DFT results

Remeika phase La₃Ir₄Sn₁₃ by r²SCAN => average Bader volume per La atom 22.2 Å3, average Bader volume per Ir atom 23.8 Å3, average Bader volume per Sn atom 24.0 Å3
CaNdCoO₄ (space group No. 107), (1 0 1)-oriented surface, no spin by r2SCAN+U (remark: may be polar) => γ_surf 1.76 J/m²
YSc₂AuO (space group No. 123) by r²SCAN => η_Q(Y) 0.00, scandium electric field gradient (V_zz) -1.79 ×10²¹ V/m², η_Q(Sc) 0.62, magnitude of the Sc quadrupole coupling constant 9.50 MHz, highest Sc NQR frequency 1.95 MHz
Cu₂Mg₇O₉ (space group No. 2), at 300 K by r²SCAN => cutoff frequency for 50% of the phonon heat transport in 100 nm grains 135 1/cm, cutoff frequency for 90% of the phonon heat transport in 100 nm grains 377 1/cm
CuGaTeSe (space group No. 160) by r2SCAN with spin–orbit coupling (remark: The undoped crystal's own electrons and holes change the coefficient by 10 μV/K or more up to 10²⁰ per cm³ at 300 K, up to 10²¹ at 600 K and up to 10²¹ at 900 K, and the second set's often at heavier doping and lower temperature too. Those values, of which some even have their sign reversed, hang on the overlap, and on giving electrons and holes the same relaxation time. r2SCAN can close a real gap. HSE06 gives these bands no gap) => S (undoped, τ ∝ 1/DOS, 300 K) -21 μV/K, S (undoped, τ ∝ 1/DOS, 600 K) -26 μV/K, S (undoped, τ ∝ 1/DOS, 900 K) -29 μV/K
sodium chromate (space group No. 63), (0 1 0)-oriented surface, a half layer of O termination above Na, from the bulk band edges by r²SCAN => surface ionization potential 7.37 eV
CuGaOS (space group No. 14) by r²SCAN => sulfur electric field gradient (V_zz) 10.2 ×10²¹ V/m², η_Q(S) 0.27, magnitude of the S quadrupole coupling constant 17.2 MHz, highest S NQR frequency 8.70 MHz
Zr₂SnTiTe₈ (space group No. 12), -1.5% biaxial strain in the (001) plane by rev-vdW-DF2 => density of states within about 0.4 eV of the Fermi energy 0.491 states/eV per atom, energy difference ΔE with respect to the unstrained lattice 2.882 meV per atom, ⟨σ_∥⟩ (tension positive) -0.888 GPa
t-zirconia, Rh-for-Zr substitution (Rh(Zr)) by DD-RSH-CAM (remark: further charges may be stable) => trap level E_t − E_v (2+/3+) 0.94 eV, trap depth E_c − E_t (2+/3+) 5.72 eV, trap level E_t − E_v (0/2+) 2.26 eV, trap depth E_c − E_t (0/2+) 4.40 eV, trap level E_t − E_v (-/0) 2.77 eV, trap depth E_c − E_t (-/0) 3.89 eV
C₃GeSi₁₀ (space group No. 160) by SevenNet-l3i5 (machine-learned potential) => Voigt–Reuss–Hill shear modulus 46.57 GPa, isotropic Young's modulus in the Voigt–Reuss–Hill (VRH) scheme 122.4 GPa, second-order elastic constant C11 147.9 GPa, second-order elastic constant C12 65.47 GPa, second-order elastic constant C13 90.47 GPa, second-order elastic constant C33 240.8 GPa
Ti2Ga (space group P63/mmc) by r²SCAN => ΔE_f -0.46 eV/atom [measured: formation enthalpy -117 kJ/mol (powder, 298 K, direct synthesis calorimetry)]
Hf₂Pd₂Al (space group No. 127) by r²SCAN => bulk modulus K 154 GPa
In₈PAs₅Sb₂ (space group No. 160) by mBEEF (remark: doubtful: it includes the strain energy of another functional's geometry) => ΔE_f -0.27 eV/atom
Ga6NP5 (space group P3m1), +1% biaxial strain in the (0001) plane by r²SCAN => lattice parameter along the a axis 3.797 angstrom, lattice parameter c 18.30 angstrom, density 4.268 g/cc, avg. NN distance r_NN 2.267 angstrom, shortest bond length from Ga to its first coordination sphere 1.959 angstrom, largest Ga–ligand distance in the first coordination shell 2.353 angstrom
Cu8O8(NO3) (space group Fmm2) by r²SCAN => average Bader volume per Cu atom 9.9 Å3, average Bader volume per N atom 5.7 Å3, average Bader volume per O atom 11.4 Å3
MgRuSn₄ (space group No. 140) by r2SCAN with spin–orbit coupling (remark: The undoped crystal's own electrons and holes change the coefficient by 10 μV/K or more up to 10²¹ per cm³ at 300 K, up to 10²¹ at 600 K and up to 10²¹ at 900 K, and the second set's often at heavier doping and lower temperature too. Those values, of which some even have their sign reversed, hang on the overlap, and on giving electrons and holes the same relaxation time. HSE06 gives these bands no gap) => undoped electrical conductivity over relaxation time along the a axis at 300 K 56 ×10¹⁸ per Ω m s, undoped electrical conductivity over relaxation time along the a axis at 600 K 58 ×10¹⁸ per Ω m s, undoped electrical conductivity over relaxation time along the a axis at 900 K 61 ×10¹⁸ per Ω m s, intrinsic c-axis conductivity normalised by the relaxation time τ at 300 K 250 ×10¹⁸ per Ω m s, intrinsic c-axis conductivity normalised by the relaxation time τ at 600 K 290 ×10¹⁸ per Ω m s, intrinsic c-axis conductivity normalised by the relaxation time τ at 900 K 320 ×10¹⁸ per Ω m s